Calculated properties

At the WC level, the Fe-Co-In compound FeCoIn (#156) shows a net spin moment of 1.06 μB/atom.
According to r²SCAN+rVV10, C4H8Cl3MoO2 (#2) has a K0 of 14 GPa.
According to DFT-r2SCAN, Mg2Ag8In (Imm2) has a Fermi-level density of states of 0.28 per eV per atom.
At the DFT-PBEsol level, magnesium cobalt boride (MgCo2B2) (#139) shows an E_form of -0.34 eV/atom.
According to DFT-r2SCAN, yttrium copper phosphide (YCu4P3) (#123) has a reflection dip wavelength λ_dip of 610 nm and a reflectivity at the bottom of the spectral dip of 45 %.
At the DFT-r2SCAN level, the Zr-In compound Zr2In (#194) shows a shear modulus of 50.4 GPa, an E-modulus of 130 GPa, a Poisson's ratio ν of 0.29, a mass density of 7.35 g/cm³, a modulus of hydrostatic compression of 104 GPa and a universal anisotropic index of 0.32.
According to DFT-HSE06, the (110) surface of HfPd5In4 (P4/mmm) (4.7 Å film) (remark: doubtful: it includes the strain energy of another functional's geometry) has a γ_surf of 0.99 J/m^2.
According to DFT-r2SCAN, bismuth cobalt iron oxide (Bi2CoFeO6) (#99) has an average on-site plus induced spin moment μs per Co of 3.71 μB and an average on-site plus induced spin moment μs per Fe of 4.81 μB.
At the DFT-r2SCAN level, Y3Zn2Al (P4/mmm) shows an yttrium 4d density of states at the Fermi energy per eV per yttrium atom of 1.09, a zinc 3d density of states at the Fermi energy per eV per zinc atom of 0.022 and an aluminum 3p density of states at the Fermi energy per eV per aluminum atom of 0.30.
At the DFT-r2SCAN level, sodium lead sulfide (Na2PbS2) (#164) shows an E_form of -1.02 eV/atom.
At the DFT-r2SCAN level, the Pd-Ga-Al compound PdGaAl4 (#141) shows a second-order elastic constant C11 of 143 GPa, a second-order elastic constant C12 of 78.4 GPa, a second-order elastic constant C13 of 75.4 GPa, a second-order elastic constant C33 of 155 GPa, a second-order elastic constant C44 of 68.0 GPa and a second-order elastic constant C66 of 69.0 GPa.
According to DFT-r2SCAN, SrLa2Se2F4 (#139) has a theoretical band gap Eg of 1.87 eV.
At the DFT-r2SCAN level, Sr3Ag2Sn (Cmmm) shows a bare plasma frequency ωpl of 3.72 eV, a root-mean-square Fermi velocity of 6.89 ×10⁵ m/s, a product of resistivity and mean free path of 26.1 ×10⁻¹⁶ Ω m², a minimum plasma frequency of 2.78 eV, an ωp,max of 5.07 eV and a ρλ product along the best axis of 14.8 ×10⁻¹⁶ Ω m².
At the DFT-r2SCAN level, Ti2FeRu2Rh3B2 (#55) shows a V/N of 12.5 Å³/atom.
According to r²SCAN+rVV10, the Al_Cd defect (next to 3 S and 1 Se) in Mg3Cd3S2Se4 (#156) (sublattice concentration 1/12) (remark: doubtful) has a substitution energy of 0.49 eV.
According to r²SCAN + SOC, antimony(III) telluride (Sb2Te3) (#12) has a spin splitting of the valence band of 0.00 meV, a k-linear spin-splitting coefficient of the valence band of 0.00 eV Å, a spin splitting ΔCB of 0.00 meV and a SOC-induced spin-splitting parameter α (conduction band) of 0.00 eV Å.
According to DFT-PBEsol, Ba4P2ClBr (P2/m) (remark: without LO-TO splitting) has a highest Γ-point phonon frequency of 229 cm-1.
At the r²SCAN+rVV10 level, bcc Nb(110)/cubic GaSb(110) (remark: this method failed a lab check: work of separation) shows an interface separation energy of 2.39 J/m^2.
According to DFT-r2SCAN, Sr2(CN2)Cl2 (#12) has a second-order elastic constant C44 of 17.1 GPa, a second-order elastic constant C55 of 28.3 GPa, a second-order elastic constant C66 of 14.2 GPa, a second-order elastic constant C15 of -8.8 GPa, a second-order elastic constant C25 of -3.2 GPa and a second-order elastic constant C35 of -0.4 GPa.
According to PBEsol+DMFT, Cu2MnHfS4 (Fmm2) has a theoretical band gap Eg of 1.81 eV.
According to r²SCAN+U, manganese titanium vanadium oxide (MnTiV4O12) (#5) has an electron density-of-states effective mass of 5.9 m_e, an effective DOS Nc (T = 300 K) of 3.6e+20 cm⁻³, an energy difference from the first conduction band to the next with the same spin of 0.04 eV, a hole effective mass of 45 m_e, a valence band DOS mass of 17 m_e and a VB effective density of states at 300 K of 1.8e+21 cm⁻³.
At the HSE06 + SOC level, electrons as charge carriers in rubidium copper bromide (RbCu2Br3) (#63) shows a S at carrier concentration 1e+18 cm⁻³ and T = 600 K of -437 uV/K, a S at carrier concentration 1e+19 cm⁻³ and T = 600 K of -244 uV/K and a S at carrier concentration 1e+20 cm⁻³ and T = 600 K of -87 uV/K.
According to DFT-r2SCAN, Rh2GeAs (#26) has a second-order elastic constant C44 of 96.3 GPa, a second-order elastic constant C55 of 90.2 GPa and a second-order elastic constant C66 of 86.1 GPa.
According to r²SCAN shifted to the HSE06 gap, NaPdUSe3 (Cmcm) has a long-wavelength refractive index of 3.46, a high-frequency dielectric constant of 12.0, a refractive index at 589 nm of 2.63, a long-wavelength birefringence of 1.024, a double refraction for 589 nm light of 0.711 and an optical absorption edge at 1 μm⁻¹ (direct transitions only) of 0.86 eV.
According to DFT-r2SCAN, nickel molybdenum oxide (NiMoO3) (#148) ((0001)-plane biaxial strain: -1%) (remark: without LO-TO splitting) has a highest Γ-point phonon frequency of 679 cm-1.
At the r²SCAN with HSE06 band edges level, the Li_i defect in orthorhombic dicalcium germanide (in the growth environment that most promotes this defect) shows an E_form (EF at midgap) of 0.84 eV.
According to DSH, β-iron disilicide ((010)-plane biaxial strain: -3%) has a theoretical band gap Eg of 1.50 eV. Experimentally, unstrained FeSi2 (beta (orthorhombic), Cmce) has a band gap of 0.81 eV (single crystal, 4 K, optical transmission).
At the r²SCAN+rVV10 level, potassium mercury zinc selenide (K2HgZn2Se4) (#12) shows a theoretical min. direct gap of 1.09 eV and a theoretical band gap including spin-orbit coupling of 1.08 eV.
According to r²SCAN+rVV10, cesium thulium cadmium bromide (CsTmCdBr6) (#149) (remark: 4f levels left out) has an E_above_hull of 46 meV per atom and a mass density of 4.22 g/cm³.
At the PBEsol+D3 level, sodium bismuth sulfide (Na3BiS4) (#121) (remark: doubtful: it includes the strain energy of another functional's geometry) shows an E_form of -0.67 eV/atom.
At the r²SCAN+rVV10 level, anti-ThCr2Si2-type La2BiO2(101)/hexagonal CdS(0001)A (remark: this method failed a lab check: work of separation) shows an interface separation energy of 1.20 J/m^2.
According to BEEF-vdW, aluminium chloride (AlCl3) (#12) has a lattice constant a of 6.039 angstrom, a lattice constant b of 10.452 angstrom, a c lattice constant of 6.422 angstrom and a β of 108.01 °. In experiments on AlCl3 (C2/m), a = 5.914, b = 10.234, c = 6.148 Å (diffraction structure refinement, on the paper's own axes).